{"formula": "BaN", "sg": "#12", "xc": "r²SCAN+rVV10 and HSE06", "high-frequency relative permittivity": 7.16, "ionic part of the relative permittivity": 15.4, "optical index n": 2.68, "linear birefringence": 0.374, "below-gap reflectance": 0.208, "electronic polarizability [Å³ per formula unit]": 7.70}
{"formula": "SnTiO3", "sg": "#11", "xc": "MVS", "remark": "doubtful", "effective mass of electrons [mₑ]": 3.43}
{"formula": "ZrGeTeSe3", "sg": "#36", "xc": "r²SCAN+rVV10", "single-layer electron affinity [eV]": 4.17, "geometric thickness of one layer (without vdW radii) [angstrom]": 6.94, "bulk interlayer spacing [angstrom]": 7.76, "minimum interlayer atom–atom distance [angstrom]": 3.51}
{"formula": "Ba2ZrTe2S2", "sg": "#139", "case": "600 K", "xc": "r²SCAN+rVV10", "κ_lat (a axis) [W m-1 K-1]": 1.8, "b-axis lattice thermal conductivity [W m-1 K-1]": 1.8, "lattice thermal conductivity along the c axis [W m-1 K-1]": 0.77}
{"formula": "orthorhombic silver aluminate", "case": "+3% uniaxial strain parallel to [001]", "xc": "mBEEF", "theoretical smallest valence-to-conduction band gap at the same k-point [eV]": 1.598}
{"formula": "sodium cobalt phosphate (NaCoPO4)", "sg": "#14", "xc": "r²SCAN+U", "elastic tensor component C11 [GPa]": 73.0, "elastic tensor component C12 [GPa]": 33.0, "elastic tensor component C13 [GPa]": 45.7, "elastic tensor component C22 [GPa]": 59.6, "elastic tensor component C23 [GPa]": 41.6, "elastic tensor component C33 [GPa]": 93.7}
{"formula": "Hf2GaGe3", "sg": "#38", "xc": "DFT-r2SCAN", "hafnium 5d density of states at the Fermi energy per eV per hafnium atom": 0.41, "gallium 4s density of states at the Fermi energy per eV per gallium atom": 0.022, "gallium 4p density of states at the Fermi energy per eV per gallium atom": 0.14, "germanium 4s density of states at the Fermi energy per eV per germanium atom": 0.013, "germanium 4p density of states at the Fermi energy per eV per germanium atom": 0.10}
{"formula": "F-43m BAs(100) with a Fm-3m TiN(100) overlayer", "xc": "r²SCAN+rVV10", "shortest interatomic distance across the interface [angstrom]": 1.50, "interface dipole potential step ΔV [eV]": -2.05}
{"formula": "RhNbO4(001)", "sg": "#13", "case": "slab thickness = 5.1 Å", "xc": "HISS", "valence band maximum below the vacuum level [eV]": 7.50}
{"formula": "I-42d AgInSe2(110) with a F-43m CuI(110) overlayer", "xc": "r²SCAN+rVV10", "separation work [J m⁻²]": 0.68, "shortest interatomic distance across the interface [angstrom]": 2.34, "interfacial dipole shift [eV]": -0.21}
{"formula": "hcp titanium", "xc": "PET-OMat-S (machine-learned potential)", "lowest optical phonon frequency at Γ (imaginary shown as negative) [cm-1]": 154.3}
{"formula": "Cd(0001) deposited on anatase-structured TiO2(101)", "xc": "r²SCAN+rVV10", "remark": "this method failed a lab check: a work of adhesion's change between two substrates", "ideal work of separation (W_sep) [J m⁻²]": 0.59, "adhesion work (no more than twice the surface energy of the metal) [J m⁻²]": 0.59, "contact angle (CA) [deg]": 73}
{"formula": "In2S", "sg": "P31m", "xc": "r²SCAN+rVV10", "bulk modulus K [GPa]": 30}
{"formula": "ZrAu2Zn8", "sg": "#71", "xc": "DFT-r2SCAN", "ε_1 at 633 nm": -2.4, "Im(ε) at 633 nm": 29}
{"formula": "ZrGeTe4", "sg": "#36", "xc": "r²SCAN+rVV10 shifted to the HSE06 gap", "theoretical absorption onset relative to the band gap [eV]": 0.36, "absorption threshold for vertical transitions at α = 10 μm⁻¹ [eV]": 1.55, "α_dir(589 nm) [per μm]": 20, "limiting efficiency of a 0.5-micrometre-thick solar cell based on the direct absorption spectrum [%]": 19.5}
{"formula": "Ba3Pd2", "sg": "#167", "xc": "DFT-r2SCAN", "ΔE_f [eV atom⁻¹]": -0.47}
{"formula": "LiTlNpCl6", "sg": "P-31c", "xc": "r²SCAN+U", "electric field gradient V_zz at Cl [×10²¹ V/m²]": 4.68, "asymmetry parameter of the electric field gradient at Cl": 0.78, "Cl quadrupolar coupling magnitude [MHz]": 9.24, "Cl NQR frequency ν_NQR (highest line) [MHz]": 5.07}
{"formula": "amorphous Co82Hf18", "xc": "DFT-r2SCAN", "remark": "a learned potential made the glass; some cells are partly ordered; this method failed its lab check", "phonon thermal conductivity at 300 K [W m-1 K-1]": 0.64}
{"formula": "β-lead(II) oxide", "sg": "#57", "case": "V(O) center", "xc": "r²SCAN+rVV10 with HSE06 band edges", "remark": "further charges may be stable", "transition level (0/+2) above E_v [eV]": 1.91, "transition level (0/+2) below E_c [eV]": 1.05}
{"formula": "yttrium platinum antimonide (YPtSb)", "sg": "#216", "case": "(311) surface plane, top layer Pt, then Sb, from the bulk band edges", "xc": "DFT-r2SCAN", "surface EA [eV]": 4.02}
{"formula": "MgSn2F6", "sg": "#14", "xc": "DFT-r2SCAN", "elastic tensor component C46 [GPa]": 3.1}
{"formula": "Sr2BiV3O11", "sg": "P-1", "case": "holes", "xc": "r²SCAN + SOC", "remark": "The holes are so heavy that they may hop rather than move in bands, which the calculation assumes", "thermopower S with 1e+18 carriers/cm³ at 600 K [μV K⁻¹]": 724, "thermopower S with 1e+19 carriers/cm³ at 600 K [μV K⁻¹]": 526, "thermopower S with 1e+20 carriers/cm³ at 600 K [μV K⁻¹]": 327, "thermopower S with 1e+21 carriers/cm³ at 600 K [μV K⁻¹]": 124}
{"formula": "tetragonal yttrium fluorosulfide", "case": "S(F) center, defect formation energy minimized over growth conditions", "xc": "r²SCAN with HSE06 band edges", "remark": "further charges may be stable", "formation energy (E_F = E_g/2) [eV]": 1.80}
{"formula": "C6H14Cl2Na2O9S2", "sg": "#15", "xc": "r²SCAN+rVV10", "average Na Bader charge [e]": 0.90, "average H Bader charge [e]": 0.23, "average C Bader charge [e]": 0.18, "average O Bader charge [e]": -1.35, "average S Bader charge [e]": 3.37, "average Cl Bader charge [e]": -0.32}
{"formula": "hexagonal boron nitride", "case": "-1.5% equibiaxial strain in (0001)", "expt.": "BN (hexagonal (h-BN), P63/mmc): smallest direct gap = 6.4 eV (film, 300 K, photocurrent spectroscopy)", "xc": "rev-vdW-DF2", "theoretical smallest valence-to-conduction band gap at the same k-point [eV]": 3.635}
{"formula": "Ba7Sc7F34", "sg": "C2/m", "xc": "DFT-r2SCAN", "number of 5p electrons per barium atom in filled states": 5.9, "mean energy of the filled barium 5p states measured from the valence band edge [eV]": -15.54, "number of 3d electrons per scandium atom in filled states": 1.1, "mean energy of the filled scandium 3d states measured from the valence band edge [eV]": -8.75, "number of 2p electrons per fluorine atom in filled states": 5.6, "mean energy of the filled fluorine 2p states measured from the valence band edge [eV]": -8.42}
{"formula": "PdPtZn6", "sg": "#123", "xc": "DFT-r2SCAN", "unscreened plasma energy of the conduction electrons [eV]": 8.15, "smallest eigenvalue of the unscreened plasma frequency tensor [eV]": 8.06, "first (lowest) plasmon energy [eV]": 14.28, "negative of the ratio of the real to the imaginary part of the permittivity at 633 nm": 1.5, "absorptance averaged over the solar spectrum in the opaque limit [%]": 22, "fraction of daylight transmitted by a 10-nm-thick film [%]": 39}
{"formula": "SrIr2O6", "sg": "P-31m", "xc": "r²SCAN + SOC", "Ir orbital moment for magnetization along [210] [Bohr magnetons]": 0.137}
{"formula": "Nb4Ru5Co(100)", "sg": "#12", "case": "slab thickness = 13.3 Å", "xc": "DFT-HSE06", "work function φ [eV]": 3.57}
{"formula": "Zn2GeS4", "sg": "#121", "case": "conduction electrons", "xc": "r²SCAN + SOC", "maximum power factor divided by relaxation time at 300 K with a Seebeck coefficient magnitude of at least 100 μV/K [×10¹⁰ W/(m K² s)]": 11}
{"formula": "NaCuPO4", "sg": "#14", "xc": "r²SCAN+U", "Θ_CW [K]": -25}
{"formula": "Ba2Ag3ZnGa4", "sg": "#115", "xc": "DFT-r2SCAN", "elastic tensor component C11 [GPa]": 92.0, "elastic tensor component C12 [GPa]": 24.0, "elastic tensor component C13 [GPa]": 46.7, "elastic tensor component C33 [GPa]": 69.1, "elastic tensor component C44 [GPa]": 24.6, "elastic tensor component C66 [GPa]": 9.6}